{"compound": "Pb2CdWO6", "space_group": "Fm-3m", "method": "HSE06", "theoretical smallest direct gap [eV]": 3.71}
{"compound": "NbWMo₂", "space_group": "Cmmm, #65", "method": "PBEsol", "remark": "without LO-TO splitting", "highest phonon wavenumber at q = 0 (without LO–TO splitting) [cm-1]": 253}
{"compound": "V₂O₅", "space_group": "Cmm2, #35", "method": "HSE06", "theoretical E_gap [eV]": 2.90, "experimental value": "V2O5 (Pmmn): band gap 2.1 eV"}
{"compound": "ZrRuN₂", "space_group": "R3̄m, #166", "system": "(112̄0) surface, film 9.9 angstroms in thickness", "method": "PBEsol", "WF [eV]": 4.07}
{"compound": "CdIn₂", "space_group": "Fm3̄m, #225", "method": "PET-OMAD-S (machine-learned potential)", "atomic volume [Å^3/atom]": 26.5}
{"compound": "Nb₂NS₂", "space_group": "P3̄m1, #164", "method": "optB86b-vdW", "density [g/cm^3]": 5.51, "density of states at the Fermi level [per eV per atom]": 0.33}
{"compound": "CuIn2", "space_group": "I4/mcm", "system": "on the lattice of AgIn2", "method": "PBEsol", "min. optical phonon freq. at Γ (imag. as negative) [cm-1]": 42.43, "ρph(300 K) in the ab plane [μΩ·cm]": 16.12, "phonon-limited resistivity along the c axis at 300 K [μΩ·cm]": 17.90, "dimensionless electron–phonon coupling λel-ph": 1.010, "electron mean free path at 300 K [nm]": 5.646}
{"compound": "RbAuS", "space_group": "Cmcm", "method": "rev-vdW-DF2", "atomic volume [Å^3/atom]": 29.6, "experimental value": "volume 29.63 Å³/atom (diffraction)"}
{"compound": "Pd3Bi", "space_group": "I4/mmm", "method": "r2SCAN", "density [g/cm^3]": 12.70, "E_compound − E_competing phases [meV per atom]": -6, "cohesive energy [eV per atom]": 3.89, "density of states at the Fermi level [per eV per atom]": 0.22}
{"compound": "Yb₂SnH₂", "space_group": "I4/mmm, #139", "method": "r2SCAN", "remark": "the magnetic order is undecided", "largest local moment [μ_B]": 0.22, "net magnetization [T]": 0.06, "magnitude of the spin polarization at the Fermi level [%]": 89, "energy by which FM order is favored over the best competing order [meV per magnetic atom]": 1}
{"compound": "zinc-blende ZnS", "system": "biaxial ε∥ = +3%, (001) plane", "method": "PBEsol", "mh* (harmonic average over directions) [mₑ]": 0.360, "elastic strain energy [meV per atom]": 8.438, "experimental value": "unstrained ZnS (zincblende, F-43m): hole mass 0.59 m_e (300 K)"}
{"compound": "SrMg₂Sn₂", "space_group": "P4/nmm, #129", "method": "r2SCAN+rVV10", "atomic volume [Å^3/atom]": 27.6}
{"compound": "NiAsS", "space_group": "P213", "method": "PBEsol", "incompressibility [GPa]": 130}
{"compound": "KBiO₂", "space_group": "R3̄m, #166", "method": "r2SCAN", "net spin moment [μB per atom]": 0.00}
{"compound": "LaCe", "space_group": "P4/nmm, #129", "method": "PBE", "density [g/cm^3]": 7.31, "E_compound − E_competing phases [meV per atom]": 41, "cohesive energy [eV per atom]": 4.26, "density of states at the Fermi level [per eV per atom]": 2.04}
{"compound": "HfZr₂NbN₄", "space_group": "I4̄m2, #119", "method": "r2SCAN", "theoretical E_gap [eV]": 0.00}
{"compound": "antifluorite K₂S", "system": "4 GPa", "method": "PBEsol on HSE06 bands + spin-orbit coupling", "orientation-averaged electron mobility at 300 K [cm²/Vs]": 74.19}
{"compound": "Ag3In2CoO6", "space_group": "C2/m", "method": "r2SCAN", "mh* (harmonic average over directions) [mₑ]": 1.019}
{"compound": "NaMnPO4·H2O", "space_group": "Pmn21", "method": "r2SCAN+U+rVV10", "largest local moment [μ_B]": 4.19, "net magnetization [T]": 0.00, "energy by which FM order is favored over the best competing order [meV per magnetic atom]": -8}
{"compound": "WS₂", "space_group": "P6₃/mmc, #194", "method": "HSE06+D3", "formation energy [eV per atom]": -0.91, "experimental value": "formation enthalpy -0.8962 eV/atom (C7, 298.15 K)"}
{"compound": "Cd6ZnS7", "space_group": "Cm", "method": "PBE", "effective mass of electrons [mₑ]": 0.13}
{"compound": "Hf₃Nb₂Ge₃C", "space_group": "P6₃/mcm, #193", "method": "PBEsol, Reuss's bound at 300 K", "PBEsol Reuss bulk modulus KR at 300 K [GPa]": 173.5}
{"compound": "B2 W₀.₅Mo₀.₅", "space_group": "Pm3̄m, #221", "method": "PBE+rVV10L", "electronic DOS in a window of about ±0.2 eV centered on the Fermi energy [states/eV per atom]": 0.520}
{"compound": "IrTeI", "space_group": "Pnma, #62", "method": "r2SCAN+D4", "net spin moment [μB per atom]": 0.00}